Formula, Symmetry, Case, Theory, Remark, Result, experiment
Mo1 O3 Y1, Pnma, -, "r2SCAN+U, quasi-harmonic to first order, at constant pressure, with the electrons' part, if any", -, Cp(300 K) from r2SCAN+U 100.5 J/(mol K), -
CaMgNiGa2, P4/mmm, at 6 GPa, PBEsol+DMFT, -, coefficient of the T-linear term in the electronic heat capacity 5.920 mJ/(mol K²), -
Cd1 Cs1 N3 O6, R3, -, r2SCAN, -, vibrational entropy at 50 K 41 J/(mol K); vibrational entropy at 100 K 113 J/(mol K); vibrational entropy at 200 K 222 J/(mol K); vibrational entropy at 298 K 297 J/(mol K); vibrational entropy at 600 K 449 J/(mol K); vibrational entropy at 1000 K 575 J/(mol K), -
P1 Pd1 Sc1, P-62m, -, PBEsol+DMFT, -, coefficient of the T-linear term in the electronic heat capacity 0.885 mJ/(mol K²), -
Cu2 Ge3 O8, C2/m, -, r2SCAN, -, "constant-volume heat capacity (Cv, 50 K) 25 J/(mol K); constant-volume heat capacity (Cv, 100 K) 79 J/(mol K); constant-volume heat capacity (Cv, 200 K) 177 J/(mol K); constant-volume heat capacity (Cv, 298 K) 234 J/(mol K); constant-volume heat capacity (Cv, 600 K) 296 J/(mol K); constant-volume heat capacity (Cv, 1000 K) 313 J/(mol K)", -
ordered ZnSiAs1.5P0.5, C2, -, r2SCAN, -, vibrational entropy at 50 K 10.4 J/(mol K); vibrational entropy at 100 K 34.0 J/(mol K); vibrational entropy at 200 K 78.0 J/(mol K); vibrational entropy at 298 K 111.2 J/(mol K); vibrational entropy at 600 K 176.4 J/(mol K); vibrational entropy at 1000 K 226.0 J/(mol K), -
Ge4 La2 Ta3, P2_1/c, -, r2SCAN, -, convex hull distance ΔE_hull 70 meV per atom; cohesive energy of the solid 5.83 eV per atom; density of states at the Fermi level 0.55 per eV per atom; γ_band 11.61 mJ/(mol K²); crystallographic density Dx 10.18 g/cc; E_form (SOC) -0.590 eV per atom, -
Ca1 Hf1 O3, R-3, -, PBEsol, -, lowest q = 0 optical phonon frequency ν_opt (minus sign if imaginary) 123.7 cm^-1; coefficient of linear expansion at 300 K averaged over the three principal axes 6.937 ppm/K; average Grüneisen parameter at 300 K 1.145; Cp(300 K) 99.30 J/(mol K); 298.15 K entropy 100.10 J/(mol K), "Ca1 Hf1 O3 (Pnma): linear thermal expansion coefficient = 7 10⁻⁶/K (283 to 1573 K), standard entropy = 100.5 J/(mol K) (298 K)"
amorphous Al73La27 oxynitride with 17% N, -, -, r2SCAN+rVV10, a learned potential made the glass, S_vib at T = 300 K 2.03 k_B per atom; phonon zero-point energy 80.3 meV per atom, -
66.7SiO2·20K2O·10P2O5·3.3Na2O glass, -, -, r2SCAN+rVV10, a learned potential made the glass, S_vib at T = 300 K 2.27 k_B per atom; phonon zero-point energy 90.6 meV per atom, -
In1 La1 Pt1, P-62m, -, PBEsol+SOC, -, superconducting gap parameter Δ 0.051 meV; London magnetic penetration depth 81 nm; coherence length 970 nm; phonon-enhanced Sommerfeld coefficient 6.8 mJ/(K² mol of formula units); D(EF) including both spins 0.67 per eV per atom; plasma frequency ωp 2.9 eV, "Sommerfeld coefficient = 7.35 mJ/(mol K²) (at a low temperature, from the heat capacity, on a polycrystal)"
amorphous Co54Zr20Fe19B7, -, -, r2SCAN, a learned potential made the glass, S_vib at T = 300 K 3.63 k_B per atom; phonon zero-point energy 37.6 meV per atom, -
Al1 Ba1 Pt2 Sn1, P2_1/m, -, r2SCAN, -, convex hull distance ΔE_hull 137 meV per atom; cohesive energy of the solid 4.93 eV per atom; density of states at the Fermi level 0.63 per eV per atom; γ_band 7.35 mJ/(mol K²); crystallographic density Dx 9.76 g/cc; E_form (SOC) -0.858 eV per atom, -
In1 Sb2 Se1, Pm, -, r2SCAN+rVV10, -, convex hull distance ΔE_hull 91 meV per atom; cohesive energy of the solid 2.97 eV per atom; density of states at the Fermi level 0.30 per eV per atom; γ_band 2.80 mJ/(mol K²); crystallographic density Dx 6.37 g/cc; E_form (SOC) -0.235 eV per atom, -
Ge1 Ho1 Ti1, P4/nmm, -, PBEsol+DMFT, -, coefficient of the T-linear term in the electronic heat capacity 8.235 mJ/(mol K²), -
Ba2 Cu1 O2 Se1, P4/mmm, -, r2SCAN, -, vibrational entropy at 50 K 22.2 J/(mol K); vibrational entropy at 100 K 68.4 J/(mol K); vibrational entropy at 200 K 144.0 J/(mol K); vibrational entropy at 298 K 196.2 J/(mol K); vibrational entropy at 600 K 296.4 J/(mol K); vibrational entropy at 1000 K 371.4 J/(mol K), -